Formula & Symmetry & System & experiment & Functional & Remark & Result \\
\hline
L-Mg$_2$NF & - & - & volume = 11.00 Å³/atom (diffraction) & r²SCAN & - & average volume per atom 10.9 Å3/atom \\
monoclinic Al$_2$PdCuSc$_2$ & #12 & - & - & r²SCAN & - & frequency of the lowest Γ-point optical mode (negative values denote imaginary frequencies) 101.5 cm⁻¹ \\
rhombohedral Al$_4$AuMgGe$_2$ & #166 & - & - & r²SCAN & - & mean imaginary part of the interband dielectric function from 800 to 2500 nm 14 \\
triclinic AgCaP$_3$O$_9$ & #2 & - & - & r²SCAN shifted to the HSE06 gap & - & E$_{onset}$ (direct absorption, α = 1/μm) 5.87 eV; computed absorption onset energy minus bandgap 0.81 eV; E$_{onset}$ (direct absorption, α = 10/μm) 7.87 eV; linear absorption coefficient (direct transitions, 589 nm) 0.00 per μm; ideal solar cell efficiency η (thickness L = 0.5 μm, direct absorption) 0.0 % \\
CuAu-ordered CuInS2 & P-4m2 & Hf substituting for In, 1 in 8 & - & PBEsol & - & energy of substitution -0.97 eV \\
orthorhombic Zn$_3$Ag & #25 & - & - & r²SCAN & - & mean net atomic charge of Ag from Bader analysis -0.32 e; mean net atomic charge of Zn from Bader analysis 0.11 e \\
Im-3m Cr(100) on Fm-3m CaO(100) & - & - & - & r²SCAN+rVV10 with HSE06 band edges & this method failed a lab check: a barrier's change between two metals on one substrate & Schottky barrier Φ$_n$ 1.96 eV; Schottky barrier Φ$_p$ 3.35 eV \\
monoclinic Pd$_8$Fe$_2$V & #12 & - & - & r²SCAN & - & computed E$_g$ 0.00 eV \\
orthorhombic C$_7$H$_{14}$INaO$_6$ & #20 & - & - & r²SCAN+rVV10 & - & formation energy -0.59 eV atom⁻¹ \\
CaY2GeC & P4/mmm & - & - & r²SCAN & - & worst-axis ρ$_{0λ}$ 120 ×10⁻¹⁶ Ω m² \\
orthorhombic Mo$_3$Y$_2$Ge$_4$ & #62 & - & - & r²SCAN & - & average volume of yttrium atoms by Bader partitioning 14.7 Å^3; average volume of molybdenum atoms by Bader partitioning 17.2 Å^3; average volume of germanium atoms by Bader partitioning 19.6 Å^3 \\
rhombohedral Ni$_2$LaSi & #166 & - & - & r²SCAN & - & abs. cross section per particle volume (small sphere in water, 400–700 nm) 21 μm²/μm³; abs. cross section per particle volume (small sphere in water, 700–1350 nm) 5.3 μm²/μm³ \\
UIr3 & Pm-3m & - & - & r²SCAN & - & ε′(633 nm) 8.4; Im(ε) at 633 nm 21 \\
rhombohedral MgCsH$_3$(10-11) & #166 & Cs termination above H, from the bulk band edges & - & HSE06 & - & surface EA 0.87 eV \\
trigonal Li$_2$PtO$_6$H$_6$ & #147 & - & - & r²SCAN+rVV10 & - & mean net atomic charge of Li from Bader analysis 0.91 e; mean net atomic charge of Pt from Bader analysis 1.64 e; mean net atomic charge of O from Bader analysis -1.17 e; mean net atomic charge of H from Bader analysis 0.60 e \\
orthorhombic SnGaCa$_4$N$_2$ & #38 & - & - & r²SCAN & - & abs. cross section per particle volume (small sphere in water, 400–700 nm) 22 μm²/μm³; abs. cross section per particle volume (small sphere in water, 700–1350 nm) 4.7 μm²/μm³ \\
rhombohedral In$_8$Pd$_6$Sc & #148 & - & - & r²SCAN & - & Pd NQCC (absolute value) 59.6 MHz; highest Pd NQR frequency 17.3 MHz \\
monoclinic C$_2$H$_{10}$Li$_2$N$_2$O$_8$S$_2$ & #15 & - & - & r²SCAN+rVV10 & - & EFG tensor eigenvalue V$_{zz}$ for Li -0.038 ×10²¹ V/m²; η of the EFG at Li 0.23; Li NQCC (absolute value) 0.037 MHz; highest Li NQR frequency 0.019 MHz; EFG tensor eigenvalue V$_{zz}$ for C 3.70 ×10²¹ V/m²; η of the EFG at C 0.40 \\
orthorhombic TiMn$_5$O$_{12}$ & #65 & gap: HSE06, wavelength: 193, thickness: 500 & - & r²SCAN with independent particles and HSE06's gap, at long wavelengths & - & static refractive index in the independent-particle approximation 2.81; long-wavelength birefringence in the independent-particle approximation 0.183 \\
Zr4Co2Zn5 & P2/m & - & - & r²SCAN & - & worst-axis ρ$_{0λ}$ 26.0 ×10⁻¹⁶ Ω m² \\
rhombohedral UPa$_3$Na$_4$N$_8$ & #166 & - & - & r²SCAN shifted to the HSE06 gap & - & real part of the refractive index at 589 nm with the electric field perpendicular to c 2.54; index of refraction for c-polarized light (589 nm) 2.12 \\
CsRbK2ZnSb2 & R3m, rhombohedral & - & - & LDA & - & frequency of the lowest Γ-point optical mode (negative values denote imaginary frequencies) 19.86 cm⁻¹ \\
trigonal PuUKCl$_6$ & #163 & - & - & r²SCAN+U & - & magnetic moment 1.00 μB/atom \\
tetragonal Au$_2$BrI & #113 & - & - & r²SCAN+D3(BJ) & doubtful & m$_e$* 0.58 mₑ \\
interface of aluminum arsenide with gallium arsenide, coherently strained to (001)-oriented AlP$_{0.75}$Sb$_{0.25}$ & - & - & the interface of GaAs with AlAs: conduction band offset = 0.29 eV (AlAs's edge is the higher, 300 K), valence band offset = 0.55 eV (GaAs's edge is the higher) & HSE06+SOC & - & barrier height for electrons going from AlAs to GaAs -0.0475 eV; barrier height for holes going from AlAs to GaAs -0.591 eV; computed band gap E$_g$ of AlAs 1.95 eV; computed band gap E$_g$ of GaAs 1.32 eV \\
Bi$_2$GeO$_5$(100) on a trigonal silicon nitride (10-10) substrate & - & - & - & r²SCAN+rVV10 with HSE06 band edges & - & barrier height for holes going from Bi$_2$GeO$_5$ to Si$_3$N$_4$ -0.82 eV \\
monoclinic C$_6$H$_{16}$N$_2$O$_6$P$_2$Pb & #15 & - & - & r²SCAN+rVV10 & - & m*$_{DOS}$ (electrons) 3.4 mₑ; electron effective density of states (Nc) at 300 K 1.6e+20 cm^-3; energy difference between the first and second conduction bands 0.23 eV; valence-band hole effective mass 2.9 mₑ; m$_{dh}$* 3.2 mₑ; N$_v$ at 300 K 1.4e+20 cm^-3 \\
orthorhombic AlZr$_6$C$_4$ & #63 & - & - & r²SCAN & - & EFG tensor eigenvalue V$_{zz}$ for Al 1.44 ×10²¹ V/m²; η of the EFG at Al 0.03; Al NQCC (absolute value) 5.09 MHz; highest Al NQR frequency 1.53 MHz \\
monoclinic ZnAs$_2$ & - & silicon-on-arsenic substitution ($\mathrm{Si_{As}}$), site 4e at 0.39 0.58 0.72, in the growth that favours it most & - & r²SCAN with HSE06 band edges & - & formation energy ΔE$_f$ with the Fermi level at the center of the bandgap 0.97 eV \\
orthorhombic C$_4$H$_{10}$ClN & #62 & - & - & r²SCAN+rVV10 & - & average volume of carbon atoms by Bader partitioning 8.5 Å^3; average volume of hydrogen atoms by Bader partitioning 6.1 Å^3; average volume of nitrogen atoms by Bader partitioning 11.4 Å^3; average volume of chlorine atoms by Bader partitioning 35.0 Å^3 \\
rhombohedral ZnBeSeTe & #160 & - & - & r²SCAN & - & average volume per atom 22.9 Å3/atom \\
tetragonal Ga$_4$CuMg$_5$ & #123 & - & - & r²SCAN & - & hyperbolic window width 0.00 eV; mean imaginary part of the interband dielectric function from 800 to 2500 nm 45 \\